compound	symmetry	lab value	theory	result
C10H14MnO9	P-1	-	r²SCAN+rVV10	in-plane effective electron mass m*e,∥ 19 mₑ; electron density-of-states effective mass 4.6 mₑ; effective DOS Nc (T = 300 K) 2.5e+20 per cm³; gap to the next-higher conduction band in the same spin channel 0.03 eV; hole density-of-states effective mass 13 mₑ; hole effective density of states (Nv) at 300 K 1.2e+21 per cm³
monoclinic CrPbO4	-	volume = 14.67 Å³/atom (diffraction)	AM05	volume per atom 15.0 A^3/atom
Mo4Nb5	P-3m1	-	r²SCAN+SOC	volume per atom 16.8 A^3/atom
Mg2GeSe4	I-42m	-	r²SCAN+rVV10	energy above the convex hull 88 meV per atom; cohesive energy Ec 3.55 eV per atom; ρ 3.95 g/cm³